Calculations on V3Hg in Pm-3n with LDA+SOC yield a density of states within about 0.2 eV of the Fermi energy of 1.762 states/eV per atom, a maximum local spin moment of 0.264 μ_B and a maximum absolute m_orb over all atomic sites of 0.005 μ_B. With OFR2, we obtain for YSc2Si4 in Immm a density of states within about 0.2 eV of the Fermi energy of 0.318 states/eV per atom. With DFT (PBEsol), we obtain for the (1 0 1) facet of Ba2Ag6As5 in I4/mmm (4.5 Å film) a density of states within about 0.2 eV of the Fermi energy of 0.265 states/eV per atom. Calculations on ZrRuNiMg in F-43m with BEEF-vdW yield a density of states within about 0.2 eV of the Fermi energy of 0.380 states/eV per atom and a mean carrier speed at the Fermi energy of 3.290 10⁵ m/s. Calculations on the (0 0 1) facet of LaAgZn2 in Pnma (5.1 Å film) with DFT (PBEsol) yield a density of states within about 0.2 eV of the Fermi energy of 0.878 states/eV per atom. Calculations on the (1 0 0) facet of V2MnPd8 in C2/m (13.2 Å film) with hybrid DFT (HSE06) (remark: doubtful: the cells may be in different spin or electronic states, so their differences needn't come from the stated change) yield a density of states within about 0.2 eV of the Fermi energy of 0.268 states/eV per atom and a degree of spin polarisation around EF of 8.87 %. With DFT (r2SCAN), we obtain for RhPt3 in Pm-3m (+2.4% biaxial strain in the (001) plane) a density of states within about 0.2 eV of the Fermi energy of 1.742 states/eV per atom, a mean carrier speed at the Fermi energy of 3.424 10⁵ m/s, a strain energy of 14.50 meV per atom and an average in-plane normal stress (+ tensile, − compressive) of 5.941 GPa. With DFT (PBEsol), we obtain for full-Heusler MnCo2Ge (+1.6% uniaxial strain along [111], other dimensions held) a density of states within about 0.2 eV of the Fermi energy of 0.324 states/eV per atom, a mean carrier speed at the Fermi energy of 5.023 10⁵ m/s, a degree of spin polarisation around EF of 96.71 %, a maximum local spin moment of 3.005 μ_B, a strain energy of 3.586 meV per atom and an applied uniaxial stress (σ > 0 for tension) of 6.157 GPa. In the lab, unstrained MnCo2Ge (Fm-3m) shows an ordered moment of 3.25 μB (for Mn, XMCD). With rVV10, we obtain for Mg2Pd in Fm-3m a density of states within about 0.2 eV of the Fermi energy of 0.326 states/eV per atom and a mean carrier speed at the Fermi energy of 10.13 10⁵ m/s. Calculations on Li2HfZn3 in P4/mmm with hybrid DFT (HSE06) yield a density of states within about 0.2 eV of the Fermi energy of 0.392 states/eV per atom. Calculations on AuSn2In in I-4m2 (on the lattice of AuAg2In) with optB88-vdW yield a density of states within about 0.2 eV of the Fermi energy of 0.354 states/eV per atom. Calculations on Zr2AlO in P63/mmc with DFT (PBEsol) yield a density of states within about 0.2 eV of the Fermi energy of 0.652 states/eV per atom, an arithmetic mean of the Voigt and Reuss shear moduli of 78.66 GPa, an isotropic Young's modulus in the Voigt–Reuss–Hill (VRH) scheme of 200.7 GPa, an elastic stiffness c11 of 235.2 GPa, an elastic stiffness c12 of 76.34 GPa and an elastic stiffness c13 of 122.7 GPa. With hybrid DFT (HSE06), we obtain for La4CuIn3 in Pmm2 (+1% uniaxial strain along [010], other dimensions held) a density of states within about 0.2 eV of the Fermi energy of 0.707 states/eV per atom, a strain energy of 0.663 meV per atom and an applied uniaxial stress (σ > 0 for tension) of 0.609 GPa. Calculations on Ba2AgCu in R3m (-2% biaxial strain in the (11-20) plane) with PBEsol+D3(BJ) yield a density of states within about 0.2 eV of the Fermi energy of 0.683 states/eV per atom and a mean carrier speed at the Fermi energy of 3.671 10⁵ m/s. With hybrid DFT (HSE06), we obtain for the (10-11) surface of AlB2-type CrB2 in P6/mmm (9.6 Å film) (remark: doubtful: the run may have ended in a false, metastable or unconverged electronic or spin state) a density of states within about 0.2 eV of the Fermi energy of 0.192 states/eV per atom, a degree of spin polarisation around EF of -0.87 % and a maximum local spin moment of 2.296 μ_B. With BEEF-vdW, we obtain for the (101) surface of IrNiSn4 in P4/mmm (10.9 Å film) a density of states within about 0.2 eV of the Fermi energy of 0.348 states/eV per atom. With WC, we obtain for Ti2Mo2CN in Imm2 a density of states within about 0.2 eV of the Fermi energy of 0.818 states/eV per atom. Calculations on Mo2RhPt in Pmmm with BEEF-vdW yield a density of states within about 0.2 eV of the Fermi energy of 0.844 states/eV per atom and a mean carrier speed at the Fermi energy of 3.994 10⁵ m/s. Calculations on NbTi3Ge2 in I4mm with DFT (r2SCAN) yield a density of states within about 0.2 eV of the Fermi energy of 0.737 states/eV per atom. With DFT (r2SCAN), we obtain for Ni2CoGe in F-43m a density of states within about 0.2 eV of the Fermi energy of 1.048 states/eV per atom and a mean carrier speed at the Fermi energy of 2.070 10⁵ m/s. Calculations on Zr2Ti2PbSb in I4mm with vdW-DF-C09 yield a density of states within about 0.2 eV of the Fermi energy of 0.880 states/eV per atom. With DFT (PBEsol), we obtain for the (1 1 0) facet of NbRuCu in I4mm (9.1 Å film) a density of states within about 0.2 eV of the Fermi energy of 0.744 states/eV per atom. Calculations on Ru3GeSi2 in P4/mmm with DFT (LDA) yield a density of states within about 0.2 eV of the Fermi energy of 0.154 states/eV per atom. Calculations on Zr3MoRu2Si3 in Amm2 with DFT (LDA) yield a density of states within about 0.2 eV of the Fermi energy of 0.358 states/eV per atom. Calculations on beta-tungsten diphosphide (+2.25% shear strain between [001] and [100]) with hybrid DFT (HSE06) yield a density of states within about 0.2 eV of the Fermi energy of 0.120 states/eV per atom. Calculations on Au2AgGa2 in P-3m1 with PBEsol+SOC yield a density of states within about 0.2 eV of the Fermi energy of 0.288 states/eV per atom. With DFT (LDA), we obtain for BaGa2SnO6 in P4/mmm a density of states within about 0.2 eV of the Fermi energy of 0.390 states/eV per atom. With hybrid DFT (HSE06), we obtain for ZrHfNbN3 in P3m1 a density of states within about 0.2 eV of the Fermi energy of 0.273 states/eV per atom, an arithmetic mean of the Voigt and Reuss shear moduli of 173.1 GPa, an isotropic Young's modulus in the Voigt–Reuss–Hill (VRH) scheme of 434.3 GPa, an elastic stiffness c11 of 506.7 GPa, an elastic stiffness c12 of 167.3 GPa and an elastic stiffness c13 of 208.5 GPa. With MS1, we obtain for the (1 1 0) facet of strontium mononitride (SrN) in C2/m (9.0 Å film) a density of states within about 0.2 eV of the Fermi energy of 0.747 states/eV per atom. With optB88-vdW, we obtain for Y3Pt2PdIn2Sn in Amm2 (remark: doubtful) a density of states within about 0.2 eV of the Fermi energy of 0.475 states/eV per atom. Calculations on Nb2CuCS2 in P3m1 with DFT (LDA) yield a density of states within about 0.2 eV of the Fermi energy of 0.278 states/eV per atom. With DFT (r2SCAN), we obtain for VPt7 in Fm-3m (at 4 GPa) a density of states within about 0.2 eV of the Fermi energy of 1.268 states/eV per atom, a degree of spin polarisation around EF of 28.82 % and a maximum local spin moment of 1.943 μ_B.